Simulation summary

* 9R perovskite barium metasilicate (BaSiO3): DFT-r2SCAN molar heat capacity at constant volume at 50 K 13.0 J/(mol K), molar heat capacity at constant volume at 100 K 34.5 J/(mol K), molar heat capacity at constant volume at 200 K 69.5 J/(mol K), molar heat capacity at constant volume at 298 K 90.5 J/(mol K), molar heat capacity at constant volume at 600 K 114.0 J/(mol K), molar heat capacity at constant volume at 1000 K 120.5 J/(mol K) [observed: BaSiO3 (P212121): heat capacity 90 J/(mol K) (298 K, National Bureau of Standards tables value)]
* monoclinic tricobalt tetraselenide (Co₃Se₄) (#12), double counting: fixed, bands: pbesol, kelvin: 600: PBEsol+DMFT at 600 K with a fixed double counting smaller of the magnetic-ion shares of the valence and conduction band edge states in DMFT, taken as 0 when no gap exists or a wide band sets it 0.00 %, electronic heat capacity coefficient by DMFT 23.38 mJ/(mol K²)
* amorphous Al64B21Zr15 oxynitride with 14% N: r²SCAN+rVV10 (remark: a learned potential made the glass) vibrational entropy S_vib at 300 K 1.62 k_B per atom, zero-point energy per atom 95.8 meV/atom
* rhombohedral europium zirconium antimonide EuZrSb₂ (#166): r²SCAN+rVV10 energy above the convex hull 0.0 meV/atom, energy of cohesion 4.55 eV per atom, total DOS at the Fermi energy 0.39 per eV per atom, bare electronic specific heat coefficient γ 3.64 mJ/(mol K²), density ρ 7.07 g/cm3, formation energy with SOC -1.069 eV per atom